According to revPBE+D3, a sheet of Sb2Te3 (R-3m) (3 layers) has a cleavage energy of 0.45 J m⁻².

At the DFT-PBEsol level, RhCuAl2 (#225) (remark: without LO-TO splitting) shows an ω_max(Γ) of 312 cm^-1.

According to DFT-PBE, MgOH3F3 (#161) has an atomic volume of 8.3 Å^3/atom.

Experimentally, unstrained SnO2 (P42/mnm) has a volume of 11.97 Å³/atom (diffraction). At the DFT (LDA) level, tetragonal rutile tin dioxide ((001) in-plane biaxial strain of -1.6%) shows an atomic volume of 11.5 Å^3/atom.

At the DFT-PBE level, Cs3Tl3Bi2 (#63) shows a density ρ of 5.74 g/cm³, an energy above the convex hull of competing phases of -24 meV/atom and an E_coh of 1.94 eV atom⁻¹.

According to DFT-PBE, a (001) film of VO2 (about 7 Å thick) has a calculated bandgap of 0.00 eV.

At the diffusion Monte Carlo on cohesion (with LDA's fixed nodes, against r2SCAN) level, ScAlCO (P63mc) shows a DMC correction to E_coh of -0.03 eV atom⁻¹.

At the PET-OMat-S (machine-learned potential) level, NaZnP (#216) shows a speed of sound (longitudinal, polycrystalline) of 4.468 km/s, a polycrystalline transverse sound velocity of 2.179 km/s and a Debye temperature ΘD from the average sound velocity of 271.6 K.

At the DFT-PBE level, TiNb2 (#139) shows a net spin moment of 0.00 μB/atom.

According to G₀W₀@r2SCAN, MnB2O4 (#15) (start: r²SCAN) has a r2SCAN+G0W0 band gap of 7.09 eV, a minimum spin-conserving direct band gap (r2SCAN+G0W0) of 7.11 eV, a splitting between majority- and minority-spin conduction band minima in r²SCAN-based G0W0 of 0.00 eV and an exchange splitting of the valence band maximum from G₀W₀ on top of r²SCAN of 0.00 eV.

At the DFT-HSE06 level, Nb2Pd3Se8 (Pbam) shows a calculated bandgap of 1.07 eV.

At the r2SCANh level, CsAuO2 (#63) shows a net spin moment of 0.00 μB/atom.

At the DFT-PBE level, Zr3InN4 (#221) shows an energy relative to the composition-weighted average of ZrN and InN in their Fm-3m forms of 119.7 meV/atom.

At the DFT-PBE level, ruthenium monoboride (RuB) (#194) shows a density ρ of 9.10 g/cm³, an energy above the convex hull of competing phases of 166 meV/atom, an E_coh of 6.66 eV atom⁻¹ and a total DOS at the Fermi energy of 0.76 per eV per atom.

According to WC, AgAl (#194) has a calculated bandgap of 0.00 eV.

At the rev-vdW-DF2 level, a sheet of alpha-SnSe (Pnma) (1 layer) (remark: doubtful) shows a cleavage energy of 0.50 J m⁻².

At the r2SCAN+rVV10 level, KFe2TaSe4 (#8) shows a current spin polarization P (maximized over direction) of 0.0 %, a largest altermagnetic band splitting of 0.00 eV, a mean altermagnetic spin-splitting energy ⟨ΔE⟩ of 0.000 eV and an altermagnetic (AM) stabilisation energy ΔE = min(E_non-AM) − min(EAM) of -19.0 meV per magnetic atom.

At the HSE06@PBE level, lanthanum oxyselenide (La2O2Se) (#164) (+1.5% uniaxial deformation along [0001]) shows a calculated direct band gap of 3.847 eV.

According to DFT-PBEsol, GaAlN2 (#160) ((0001) in-plane biaxial strain of -1.6%) has a direction-averaged hole mass mh (harmonic mean) of 0.500 m_e, a modulus of rigidity (Hill average) of 111.5 GPa, a VRH Young's modulus of 285.6 GPa, an elastic stiffness c11 of 410.7 GPa and an elastic stiffness c12 of 145.0 GPa.

Experiment gives ScYO3 (amorphous) a static permittivity of 17 (film). At the DFT-PBEsol level, ScYO3 (#156) shows a static relative permittivity of 21.7.

At the r2SCAN+rVV10 level, Rb2NaAu3As2 (R-3m) shows a density ρ of 7.32 g/cm³ and an E_coh of 3.05 eV atom⁻¹.

At the r2SCAN+rVV10 level, Cs2AgBr4 (#139) shows a ΔHf of -1.35 eV atom⁻¹.

At the DFT-PBE level, TiWAl2 (#123) shows a lowest zone-centre optic mode frequency (negative when imaginary) of 109.2 cm^-1.

At the DFT-r2SCAN level, Hf3AlB4 (#187) shows a density ρ of 10.15 g/cm³, an energy above the convex hull of competing phases of 35 meV/atom, an E_coh of 6.82 eV atom⁻¹ and a total DOS at the Fermi energy of 0.26 per eV per atom.

According to DD-r2SCANH with spin-orbit coupling, orthorhombic silver chromate has a DD-r2SCANH minimum direct gap minus fundamental gap of 0.12 eV.

When Au (Fm-3m) is measured, the volume is 16.88 Å³/atom (293 K, diffraction). According to DFT-PBE, gold (Au) has an atomic volume of 18.0 Å^3/atom.

As measured, CdF2 (Fm-3m) has a thermal conductivity of 4.4 W/(m K) (300 K, steady-state longitudinal heat flow). At the DFT-PBEsol level, fluorite cadmium fluoride shows a lowest zone-centre optic mode frequency (negative when imaginary) of 223.3 cm^-1, an orientation-averaged phonon thermal conductivity at 300 K of 4.159 W/mK and a κl,avg (300 K, no isotope scattering) of 4.171 W/mK.

At the r2SCAN+rVV10, from the Fermi surface level, Pt5HgSe (#123) shows an average unscreened plasma frequency of 3.47 eV.

According to derived from HSE06 under pressure (with r2SCAN+rVV10's cells and pressures), Rb2LiRhBr6 (#164) has an absolute value of dE_g/d ln V in HSE06 of 1.70 eV.

According to PBE+U, MnNbVO6 (#146) has an a of 10.24 Å and a lattice parameter c of 11.76 Å.

At the DFT-PBEsol level, AgAlSSe (#160) ((0001) plane strained biaxially by +3%, remaining dimensions unchanged) shows a lowest zone-centre optic mode frequency (negative when imaginary) of 49.98 cm^-1.

At the HSEsol level, AlBP2 (#115) (at 15 GPa) shows a calculated bandgap of 0.80 eV.